First-principles data

Q: What does DFT (PBEsol) give for rhombohedral magnesium germanium nitride (MgGeN2) [R3m, #160] (remark: without LO-TO splitting)?
A: The highest optical phonon frequency at Γ is 825 cm-1.

Q: What does DFT (PBEsol) give for trigonal NbMoCN [P3m1, #156] (remark: without LO-TO splitting)?
A: The highest optical phonon frequency at Γ is 666 cm-1.

Task: estimate the PET-OMAD-S (machine-learned potential) result for trigonal Ga2AlP3 [P3m1, #156] (remark: without LO-TO splitting).
Answer: highest optical phonon frequency at Γ 432 cm-1

Task: estimate the DFT (PBEsol) result for Si2As2O [Cmc21] (remark: without LO-TO splitting).
Answer: highest optical phonon frequency at Γ 854 cm-1

Q: What does MACE-MPA-0 (machine-learned potential) give for hexagonal WMo3N4 [P-6m2, #187] (remark: without LO-TO splitting)?
A: The highest optical phonon frequency at Γ is 621 cm-1.

Task: estimate the hybrid DFT (HSE06) result for orthorhombic perovskite lanthanum gallate (remark: without LO-TO splitting).
Answer: highest optical phonon frequency at Γ 709 cm-1

Q: What does EAM (force field) give for C11b TaNi2 (remark: doubtful: it relaxed to a cell whose proportions differ from the given one's by over 8%; without LO-TO splitting)?
A: The highest optical phonon frequency at Γ is 245 cm-1.

Task: estimate the r2SCAN+rVV10 result for rhombohedral CBBF (CsBe2(BO3)F2) [R32, #155] (remark: without LO-TO splitting).
Answer: highest optical phonon frequency at Γ 1299 cm-1

Task: estimate the r2SCAN+rVV10 result for orthorhombic SiAsCl [Pmn2_1, #31] (remark: without LO-TO splitting).
Answer: highest optical phonon frequency at Γ 578 cm-1

Q: What does vdW-DF-cx give for cubic ruthenium aluminide (RuAl) [Pm-3m, #221] (using the RuSi cell parameters) (remark: without LO-TO splitting)?
A: The highest optical phonon frequency at Γ is 362 cm-1.

Task: estimate the PET-MAD-S 1.6 (machine-learned potential) result for trigonal BaAlGeH [P3m1, #156] (remark: without LO-TO splitting).
Answer: highest optical phonon frequency at Γ 1305 cm-1
As measured, it has a highest zone-centre phonon of 1250 cm⁻¹ (powder, infrared and inelastic neutron scattering).

Task: estimate the MACE-MPA-0 (machine-learned potential) result for rhombohedral Ni3Y2S2 [R-3m, #166] (remark: without LO-TO splitting).
Answer: highest optical phonon frequency at Γ 279 cm-1

Task: estimate the r2SCAN+D4 result for LaTeBr [Pmmn] (remark: without LO-TO splitting).
Answer: highest optical phonon frequency at Γ 160 cm-1

Task: estimate the PET-OMAD-S (machine-learned potential) result for hexagonal yttrium dicarbide (YC2) [P6/mmm, #191] (remark: doubtful: it relaxed to a cell whose proportions differ from the given one's by over 8%; without LO-TO splitting).
Answer: highest optical phonon frequency at Γ 539 cm-1

Q: What does DFT (PBEsol) give for SnGe [P-3m1] (remark: without LO-TO splitting)?
A: The highest optical phonon frequency at Γ is 228 cm-1.

Task: estimate the DFT (PBEsol) result for AlB2-type yttrium diboride (+2% uniaxial deformation along [11-20], cell otherwise fixed) (remark: without LO-TO splitting).
Answer: highest optical phonon frequency at Γ 629 cm-1